Calculations on RhAlSi in Pnma with DFT-r2SCAN yield a density of 6.07 g/cm^3, an energy relative to competing phases of 137 meV atom⁻¹, a cohesive energy E_c of 5.21 eV atom⁻¹ and a total density of states (TDOS) at E_F of 0.41 per eV per atom.

When ZnS (F-43m) is measured, the highest zone-centre phonon is 276.9 cm⁻¹ (inelastic neutron scattering at room temperature). Calculations on zinc-blende ZnS in F-43m with DFT-PBEsol (remark: without LO-TO splitting) yield a top zone-centre optical mode of 280 1/cm.

Calculations on B1 lanthanum phosphide (pressure: 8 GPa) with DFT (LDA) (remark: without LO-TO splitting) yield a top zone-centre optical mode of 211 1/cm.

With DFT-PBEsol, we obtain for Zr2TiS4 in C2/m a density of 4.66 g/cm^3 and a total density of states (TDOS) at E_F of 0.64 per eV per atom.